DFT results

Zn3PdCa2Ge4 (P-4m2, no. 115) was studied in r2SCAN meta-GGA, where its mean atomic volume equals 19 Å³/atom.
Sn4Cu2EuSr (Amm2, no. 38) was studied in r2SCAN meta-GGA, where its density of states at the Fermi energy including spin-orbit interaction equals 0.44 per eV per atom.
Within r2SCAN+rVV10, ordered TaW0.2Mo0.8 (P4/mmm, no. 123) is found to have a density of states within about 0.2 eV of the Fermi energy of 0.710 states/eV per atom.
Within optB86b-vdW, AlMo3W3Ta (R3, no. 146) (in the unit cell of TaNb3Mo3Al) is found to have a density of states within about 0.2 eV of the Fermi energy of 0.827 states/eV per atom.
Within r2SCAN meta-GGA, UTeF (P-6m2, no. 187) is found to have an intraband plasma frequency of 0.40 eV, a root mean square (RMS) electron velocity on the Fermi surface of 2.11 ×10⁵ m/s, a ρλ of 743 ×10⁻¹⁶ Ω m², a lowest Drude plasma frequency of 0.27 eV, an ωp,max of 0.58 eV and a product of bulk resistivity and mean free path (ρ0λ) along the optimal axis of 374 ×10⁻¹⁶ Ω m².
Within r2SCAN meta-GGA, BiSr3O6 (R-3, no. 148) (uniaxially strained by +1% along [0001], zero transverse strain) (remark: doubtful: the average over energy may be far from the value at the Fermi level itself, and can even change the other way) is found to have a density of states within about 0.2 eV of the Fermi energy of 1.183 states/eV per atom.
Ga3Pd2Mg4 (C2/m, no. 12) was studied in r2SCAN meta-GGA, where its ΔEf equals -0.4 eV per atom.
Sn2InSb (Pmmn, no. 59) was studied in r2SCAN+rVV10, where its D_calc equals 5.61 g/cc, its decomposition energy ΔEd (compound minus competing phases) equals 45 meV/atom, its energy of cohesion equals 3.12 eV per atom and its DOS at the Fermi level equals 0.01 per eV per atom.
A Si substitutional on vanadium in scheelite lutetium orthovanadate was studied in HSE06 hybrid DFT, where its charge-state transition level (+1/0) referenced to the VBM equals 0.85 eV, its donor ionization energy (+1/0) equals 3.32 eV, its acceptor ionization energy (0/-1) equals 0.87 eV and its charge-state transition level (0/-1) under the CBM equals 3.30 eV.
VNbC2 (R-3m, no. 166) was studied in r2SCAN meta-GGA, where its D_calc equals 6.89 g/cc, its decomposition energy ΔEd (compound minus competing phases) equals 86 meV/atom, its energy of cohesion equals 7.11 eV per atom and its DOS at the Fermi level equals 0.40 per eV per atom.
Within TM, YAuAgGa (Imm2) is found to have a density of states within about 0.4 eV of the Fermi energy of 0.361 states/eV per atom.
Within r2SCAN meta-GGA, double perovskite BYNO is found to have a Ba 5p orbital occupancy per atom of 5.9, a VBM-referenced center of mass of the occupied Ba 5p partial DOS of -10.82 eV, an Y 4d orbital occupancy per atom of 1.3, a VBM-referenced center of mass of the occupied Y 4d partial DOS of -2.35 eV, a Nb 4d orbital occupancy per atom of 2.6 and a VBM-referenced center of mass of the occupied Nb 4d partial DOS of -3.21 eV.
Within HSE06+D3, Tl2RaPo2 (R-3m, no. 166) is found to have a net spin moment of 0.0 μ_B/atom.
Cd4PbTe5 (Imm2, no. 44) was studied in r2SCAN+rVV10, where its ΔEf equals -0.4 eV per atom.
In experiments on Sb2Se3 (Pnma), the bulk modulus is 30 GPa (powder, pressure-volume equation of state). In experiments on Sb2Se3 (orthorhombic, Pnma), the density is 5.81 g/cm³. antimony selenide (C2/m, no. 12) was studied in r2SCAN+rVV10, where its shear modulus equals 18.2 GPa, its Young's modulus E equals 45.0 GPa, its Poisson's ratio ν equals 0.23, its D_calc equals 5.75 g/cc, its hydrostatic bulk modulus equals 26.2 GPa and its universal anisotropic index equals 1.8.
Within r2SCAN with HSE06 band edges, a Li substitutional on Mg in ordered Mg0.75Zn0.25O (P-43m, no. 215) (remark: further charges may be stable) is found to have an emission bandwidth at 300 K for electron capture by a center of charge 0 of 0.63 eV.